{"formula": "Cr2 Cs6 O7", "sg": "P2_1/c, No. 14", "xc": "r2SCAN+U", "band-gap shift per unit pressure [meV/GPa]": -1.5, "computed derivative of the band gap with respect to ln V [eV]": 0.05, "computed V(∂Eg^dir/∂V) [eV]": 0.05, "d ln μ/d ln V of the magnetic moment μ": 0.10, "bulk modulus −V(∂P/∂V) [GPa]": 33.3}
{"formula": "C5H9LiO2", "sg": "P2_1/c, No. 14", "xc": "r2SCAN+rVV10", "band-gap shift per unit pressure [meV/GPa]": 29.0, "computed derivative of the band gap with respect to ln V [eV]": -0.36, "computed V(∂Eg^dir/∂V) [eV]": -0.36, "bulk modulus −V(∂P/∂V) [GPa]": 12.6}
{"formula": "high-pressure hexagonal lithium carbonate", "experiment": "Li2CO3 (C2/c): bulk modulus = 31.5 GPa (powder, high-pressure neutron diffraction)", "xc": "DFT (r2SCAN)", "band-gap shift per unit pressure [meV/GPa]": -19.2, "computed derivative of the band gap with respect to ln V [eV]": 1.55, "computed V(∂Eg^dir/∂V) [eV]": 1.66, "bulk modulus −V(∂P/∂V) [GPa]": 81.2}
{"formula": "B3 F12 La1", "sg": "P6_3/m, No. 176", "xc": "DFT (r2SCAN)", "band-gap shift per unit pressure [meV/GPa]": 138, "computed derivative of the band gap with respect to ln V [eV]": -2.35, "computed V(∂Eg^dir/∂V) [eV]": -2.34, "bulk modulus −V(∂P/∂V) [GPa]": 17.1}
{"formula": "Co2 O8 Te3", "sg": "C2/c, No. 15", "experiment": "bulk modulus = 40 GPa (powder, synchrotron X-ray diffraction in neon)", "xc": "r2SCAN+U", "band-gap shift per unit pressure [meV/GPa]": -92.7, "computed derivative of the band gap with respect to ln V [eV]": 4.93, "computed V(∂Eg^dir/∂V) [eV]": 4.98, "d ln μ/d ln V of the magnetic moment μ": 0.04, "bulk modulus −V(∂P/∂V) [GPa]": 53.2}
{"formula": "Ba1 Co2 O7 Sn2", "sg": "C2/m, No. 12", "xc": "r2SCAN+U", "band-gap shift per unit pressure [meV/GPa]": 38.5, "computed derivative of the band gap with respect to ln V [eV]": -6.17, "computed V(∂Eg^dir/∂V) [eV]": -6.17, "d ln μ/d ln V of the magnetic moment μ": 0.10, "bulk modulus −V(∂P/∂V) [GPa]": 160}
{"formula": "Se2 Sr3 Te1", "sg": "Immm, No. 71", "xc": "r2SCAN+rVV10", "band-gap shift per unit pressure [meV/GPa]": -57.4, "computed derivative of the band gap with respect to ln V [eV]": 2.44, "computed V(∂Eg^dir/∂V) [eV]": 1.76, "bulk modulus −V(∂P/∂V) [GPa]": 42.5}
{"formula": "Cu1 Mn5 O12", "sg": "C2/m, No. 12", "xc": "r2SCAN+U+rVV10", "band-gap shift per unit pressure [meV/GPa]": -5.6, "computed derivative of the band gap with respect to ln V [eV]": 0.25, "d ln μ/d ln V of the magnetic moment μ": 0.11, "bulk modulus −V(∂P/∂V) [GPa]": 44.3}
{"formula": "zinc indium selenide", "sg": "P-42m, No. 111", "xc": "r2SCAN+rVV10", "band-gap shift per unit pressure [meV/GPa]": 57.4, "computed derivative of the band gap with respect to ln V [eV]": -2.44, "computed V(∂Eg^dir/∂V) [eV]": -2.44, "bulk modulus −V(∂P/∂V) [GPa]": 42.5}
{"formula": "Cu3 O16 P4 Sr3", "sg": "C2/c, No. 15", "xc": "DFT (r2SCAN)", "band-gap shift per unit pressure [meV/GPa]": 8.6, "computed derivative of the band gap with respect to ln V [eV]": -0.61, "computed V(∂Eg^dir/∂V) [eV]": -0.61, "d ln μ/d ln V of the magnetic moment μ": 0.08, "bulk modulus −V(∂P/∂V) [GPa]": 71.2}
{"formula": "CaAl2Se4", "sg": "Cccm", "xc": "r2SCAN+rVV10", "band-gap shift per unit pressure [meV/GPa]": -35.7, "computed derivative of the band gap with respect to ln V [eV]": 1.39, "computed V(∂Eg^dir/∂V) [eV]": 1.34, "bulk modulus −V(∂P/∂V) [GPa]": 38.8}
{"formula": "Ca3 Fe3 N5", "sg": "P-1, No. 2", "xc": "DFT (r2SCAN)", "band-gap shift per unit pressure [meV/GPa]": -19.5, "computed derivative of the band gap with respect to ln V [eV]": 2.12, "computed V(∂Eg^dir/∂V) [eV]": 2.06, "d ln μ/d ln V of the magnetic moment μ": 0.54, "bulk modulus −V(∂P/∂V) [GPa]": 109}
{"formula": "C12H22Au2Cl6F4P2", "sg": "C2/m, No. 12", "xc": "r2SCAN+rVV10", "band-gap shift per unit pressure [meV/GPa]": -81.0, "computed derivative of the band gap with respect to ln V [eV]": 0.99, "computed V(∂Eg^dir/∂V) [eV]": 0.99, "bulk modulus −V(∂P/∂V) [GPa]": 12.2}
{"formula": "ordered ZnTe0.125Se0.875", "sg": "F-43m, No. 216", "xc": "DFT (r2SCAN)", "band-gap shift per unit pressure [meV/GPa]": 57.2, "computed derivative of the band gap with respect to ln V [eV]": -3.58, "bulk modulus −V(∂P/∂V) [GPa]": 62.6}
{"formula": "Na2NiV2O4F6·2H2O", "sg": "P2_1/c, No. 14", "xc": "r2SCAN+U", "band-gap shift per unit pressure [meV/GPa]": -57.3, "computed derivative of the band gap with respect to ln V [eV]": 2.80, "computed V(∂Eg^dir/∂V) [eV]": 3.08, "d ln μ/d ln V of the magnetic moment μ": -0.04, "bulk modulus −V(∂P/∂V) [GPa]": 48.9}
{"formula": "C4H18Cl6Hg3N2O2S2", "sg": "P-1, No. 2", "xc": "r2SCAN+rVV10", "band-gap shift per unit pressure [meV/GPa]": 50.2, "computed derivative of the band gap with respect to ln V [eV]": -1.18, "computed V(∂Eg^dir/∂V) [eV]": -1.22, "bulk modulus −V(∂P/∂V) [GPa]": 23.5}